* InBi (indium bismuthide) [Cmce]: r²SCAN+rVV10 mean atomic volume 28.9 A^3/atom; vs experiment: InBi (P4/nmm): volume = 29.88 Å³/atom (diffraction)
* 4H-Ge [P63/mmc], +1% uniaxial strain along [0001]: Tersoff (force field) mean atomic volume 22.8 A^3/atom; vs experiment: unstrained Ge (Fd-3m): volume = 22.63 Å³/atom (298 K, diffraction)
* ZnHf₃C₂ [P6₃/mmc]: r²SCAN mean atomic volume 15.1 A^3/atom
* SnHf₂S₄Se₂ [P3m1], -0.75% equibiaxial strain in (0001): r²SCAN+rVV10 mean atomic volume 23.3 A^3/atom
* Cs₂HgCl₄ (cesium tetrachloromercurate) [Pnma]: vdW-DF2 mean atomic volume 38.1 A^3/atom; vs experiment: volume = 35.14 Å³/atom (diffraction)
* IrFe₂Zr₆ [Immm]: r²SCAN mean atomic volume 19.2 A^3/atom
* Fe4Rh5Cu [P4/mmm]: r²SCAN mean atomic volume 13.3 A^3/atom
* In₂TeO₆ (indium tellurate) [Pnnm]: r²SCAN mean atomic volume 13.3 A^3/atom
* Na₂Cs₂SeIBr [I4mm]: PBEsol mean atomic volume 44.4 A^3/atom
* AlAuNi₂ [Pmmn]: r²SCAN mean atomic volume 12.8 A^3/atom
* Mo₄Nb₅Ta₂ [C2/m]: r²SCAN mean atomic volume 17.0 A^3/atom
* ZnSrSi₂O₆ [R-3]: MACE-MPA-0 (machine-learned potential) mean atomic volume 12.5 A^3/atom
* W2NbIr [Ama2]: HSE06 mean atomic volume 15.9 A^3/atom
* W2TiMoS8 [P3m1]: r²SCAN+rVV10 mean atomic volume 18.3 A^3/atom
* Sn₄Fe [P4/mcc], +0.5% equibiaxial strain in (001): PBEsol mean atomic volume 22.1 A^3/atom
* Au₆Nb₂Ta [R-3m], at 8 GPa: PBEsol mean atomic volume 16.2 A^3/atom
* VSn3Se5Te3 [P3m1]: rVV10 mean atomic volume 27.8 A^3/atom
* Al₂Cu₂Rh [P3m1]: PBEsol mean atomic volume 14.2 A^3/atom
* Sn₂AuCuSb₂ [P-4m2]: PBEsol mean atomic volume 24.0 A^3/atom
* GaInSc₂O₆ [P-3m1]: MACE-MPA-0 (machine-learned potential) mean atomic volume 12.6 A^3/atom
* Pt₂CoSc₈ [C2/m]: r²SCAN mean atomic volume 20.3 A^3/atom
* AlGaScFeN₄ [Cm]: r²SCAN mean atomic volume 11.0 A^3/atom
* Sc₅CSe₄ [I4/m]: r²SCAN mean atomic volume 19.1 A^3/atom
* In₃AgAu₃Sb₂ [C222]: PBEsol mean atomic volume 23.5 A^3/atom